DFT results

tetragonal Ni₉RuGa₂ (space group No. 123) | DFT-r2SCAN | elastic constant (C11): 284 GPa | elastic constant (C12): 165 GPa | elastic constant (C13): 168 GPa | elastic constant (C33): 272 GPa | elastic constant (C44): 129 GPa | elastic constant (C66): 129 GPa
monoclinic Lu(SeO₃)F (space group No. 14) | r²SCAN shifted to the HSE06 gap | refractive index at 589 nm (at 20° from c): 1.82 | refractive index at 589 nm (along b): 1.90 | refractive index at 589 nm (at 12° from a): 1.98
delafossite AgAlO₂ (space group No. 166), ε_[1-100] = -1.6%, uniaxial | DFT-r2SCAN | theoretical band gap: 1.84 eV [lab value: unstrained AgAlO2 (3-layer polytype, R-3m): band gap = 3.2 eV (powder, diffuse reflectance)]
tetragonal CaCu₂Ge₂ (space group No. 139), holes | r²SCAN+SOC (remark: The undoped crystal's own electrons and holes change the coefficient by 10 μV/K or more up to 10²¹ per cm³ at 300 K, up to 10²¹ at 600 K and up to 10²¹ at 900 K, and the second set's often at heavier doping and lower temperature too. Those values hang on the overlap, and on giving electrons and holes the same relaxation time. r2SCAN can close a real gap) | Seebeck coefficient at 300 K (doping 1e+18 per cm³): 2 μV/K | Seebeck coefficient at 300 K (doping 1e+19 per cm³): 2 μV/K | Seebeck coefficient at 300 K (doping 1e+20 per cm³): 2 μV/K | Seebeck coefficient at 300 K (doping 1e+21 per cm³): 1 μV/K